First-principles data

Formula & Functional & Remark & Maximum local magnetic moment [μB] & Saturation magnetisation μ_0M_s [T] & Energy change from FM to the most stable non-FM ordering [meV per magnetic atom] & measured \\
\hline
orthorhombic CrO₃Tb & GGA-PBE & 4f moments left out & 2.25 & 0.00 & -46 & ordered moment = 8.38 μB (for Tb, neutron diffraction) \\